Calculated properties

compound & space group & functional & Ce³⁺ 4f→5d_1 excitation energy [eV] & Ce³⁺ 5d–4f emission energy [eV] \\
\hline
La$_2$BrClF$_4$ & R3m, no. 160 & PBEsol ΔSCF, scaled to measurement & 4.83 & 4.18 \\